First-principles data

Tl2TeO3 [P21/c], interstitial H / DD-RSH-CAM / transition level above valence band (+1/-1): 3.07 eV / transition level below conduction band (+1/-1): 0.47 eV
La3SbBiAs [C2/c], at 1.5 GPa / GGA-PBEsol / lowest optical phonon at the zone centre (negative if imaginary): 62.70 cm⁻¹
rhombohedral dimanganese trioxide (Mn2O3) [R-3, no. 148] / HSE / sizes of the largest moments within atomic spheres (Mn): 4.09 μB; vs measured: Mn2O3 (Pbca): ordered moment 3.1 μB (for Mn, 2 K, neutron powder diffraction)
CuAg5 [Cm] / r²SCAN / interband ε2 (3 eV): 3.0 / interband ε2 (5 eV): 3.6
monoclinic ScI2Cl [C2/m, no. 12] / r²SCAN with spin–orbit coupling / valence spin splitting: 0.00 meV / valence spin splitting coefficient α: 0.00 eV Å / conduction spin splitting: 0.00 meV / conduction spin splitting coefficient α: 0.00 eV Å
tetragonal MnIr(110) on top of cubic boron nitride (110) / r²SCAN+rVV10 with HSE06 band edges (remark: this method failed a lab check: a barrier's change between two metals on one substrate) / electron barrier: 3.28 eV / hole barrier: 2.51 eV
monoclinic TaSnPtS6 [Cm, no. 8], 2D slab, layer count 1 / r²SCAN+rVV10 / cleavage energy: 0.31 J/m2
monoclinic YBiSe3 [P21/m, no. 11], Se antisite on the Bi site (SeBi) / r²SCAN+rVV10 with HSE06 band edges / emission width at 300 K (electron capture at charge 0): 0.34 eV
Li2PuF6 [P-31m] / r²SCAN / hole mass (in the ab plane): 31 m_e / hole mass (along c): 8.9 m_e
trigonal CdZn4Te5 [P3m1, no. 156], -2% isotropic strain within the (0001) plane / bond-order (force field) / energy relative to the unstrained cell: 6.462 meV/atom / mean in-plane stress, positive in tension: -1.891 GPa
3R beta-CuSCN [R3m], interstitial H / r²SCAN with HSE06 band edges / transition level above valence band (0/-1): 1.10 eV / transition level below conduction band (0/-1): 2.32 eV
P63/mmc Ti2InN(0001) on P41212 TeO2(100) / r²SCAN+rVV10 / shortest distance across: 1.92 Å / interface dipole: 0.74 eV